First-principles data

PBE gives CrTa2O6 [Immm] a mean atomic volume of 12.4 Å³ per atom. Measurements on CrTa2O6 (P21/c) find a volume of 11.64 Å³/atom (diffraction).